Simulation summary

[DFT-PBE] LiPd2Si (#225), compare: mixture: PBE-optimized volume = 13.17 Å³ per atom, energy of formation calculated with the PBE functional = -0.691 eV/atom
[HSE06 defect energies with mass action] MoTe2, doped with 10^16.6 cm⁻³ Ti, grown at 720 °C with anion share 1 and 10^−4 bar of hydrogen, annealed at 600 °C: log₁₀ of the hole density in cm⁻³ = 16.57, solid solubility as log10(atoms/cm³) = 19.26, chemical-potential supersaturation = -0.671 eV
[G0W0 from r²SCAN] WTeSe (#6), start: r²SCAN: smallest direct quasiparticle gap from G0W0 on top of r2SCAN = 1.62 eV, ΔE_g (direct minus fundamental, G0W0 from r²SCAN) = 0.29 eV
[DFT (r2SCAN)] CuVSe2 (I-42d): total magnetic moment per atom = 0.5 Bohr magnetons per atom
[DFT (r2SCAN)] Lu2CdS4 thiospinel: coherence fraction κ_C/(κ_P + κ_C) at 300 K from r2SCAN BTE calculations = 3 %, highest-to-lowest directional ratio of lattice thermal conductivity κ_l at 300 K obtained by solving the BTE with r2SCAN force constants = 1.00, minimum principal component of κ_ph(300 K) from the BTE at the r²SCAN level = 7.35 W m⁻¹ K⁻¹, mean fractional phonon linewidth at T = 300 K from r²SCAN Boltzmann transport calculations = 1.6 %, r2SCAN-BTE phonon thermal conductivity at 300 K, maximised over all directions = 7.35 W m⁻¹ K⁻¹, phonon mean free path at 50% cumulative lattice thermal conductivity at 300 K (BTE, r2SCAN) = 160.9 nm
[DFT (r2SCAN)] GdHfTeI5 (#10): formation energy per atom = -1.3 eV/atom
[DFT (r2SCAN)] Re3BeAlSi4 (#107), wavelength: 633, thickness: 10: solar absorptance of a flat surface = 58 %, light transmittance τ_v of a layer of thickness 10 nm under daylight illumination = 36 %, width of the photon-energy interval showing hyperbolic behaviour = 0.00 eV, reflectance difference between polarizations at 633 nm = 7 points
[LDA against the same mixture] Na3TaTe4 (#217), compare: mixture: LDA energy relative to the mixture of competing phases = 117 meV atom⁻¹
[DFT-PBE] Mg2TiGeO6 (#146) (remark: doubtful): electron effective mass = 2.20 m₀
[hybrid DFT (HSE06)] TlMn3AlO8 (#166): calculated band gap E_g = 2.9 eV
[DFT-PBE] Hf5Ni8Ga3 (#221): mean atomic volume = 15 Å³ per atom
[hybrid DFT (HSE06)] K3LuV2O8 (#164): calculated band gap E_g = 5.0 eV
[DFT-PBEsol] LiSbSe2 (#166): electron effective mass = 0.17 m₀
[GLLB-SC] 3R-MoS2 (R3m): calculated band gap E_g = 1.2 eV
[DFT (r2SCAN)] K4RuO4 (I4/m): total magnetic moment per atom = 0.0 Bohr magnetons per atom
[DFT-PBEsol] Hf3ZrN4 (#187): second-order elastic constant C44 = 139.4 GPa, isotropic Poisson ratio (VRH) = 0.240, polycrystalline longitudinal sound velocity = 6.418 km/s, transverse acoustic velocity v_T in polycrystalline form = 3.756 km/s, Θ_D (elastic) = 549.1 K
[r²SCAN+U] lithium hypomanganate (#31): calculated density = 2.81 g/cm3, energy above the lowest-energy combination of other phases = 60 meV atom⁻¹
[DFT-PBE] hexagonal zinc(II) sulfide: mean atomic volume = 20 Å³ per atom; vs expt.: volume = 19.81 Å³/atom (diffraction)
[r²SCAN+U fit to orders] rhodochrosite (manganese(II) carbonate) (#167), transition: Néel: θ_CW (fit to energies of magnetic configurations) = -49 K, width of the magnon spectrum from mapping the energies of magnetic orders onto a spin model = 4 meV, spin-wave velocity v_sw from exchange constants fitted to different magnetic orders = 1.7 km/s; vs expt.: Curie-Weiss temperature = -40 K
[DFT (r2SCAN)] Ta2WOs (Fm-3m): rigidity modulus = 144 GPa, Young's modulus E = 370 GPa
[r²SCAN, from the optical spectrum] ScNb2AlC2 (#194): plasma frequency of the conduction electrons = 4.14 eV
[SCAN] L12 ZrIr3 (Pm-3m): formation energy per atom = -0.9 eV/atom
[RPBE] Pt on Rh(111) at 25 °C and 10 Pa with +1% applied strain (remark: counted from water less hydrogen): energy of adsorbed oxygen = 1.95 eV
[rev-vdW-DF2] boron monophosphide (#187), free-standing 2D crystal, 2-layer slab: cleavage energy = 0.4 J/m2